When kesterite SnZnCuAgSe4 is calculated with QSGW with the vertex, the Eg (QSGW with vertex corrections) is 0.96 eV and the minimum direct band gap from QSGW with vertex corrections is 0.96 eV. Experiment gives SnZnCuAgSe4 (alloy, I-4) a band gap of 1.12 eV (film).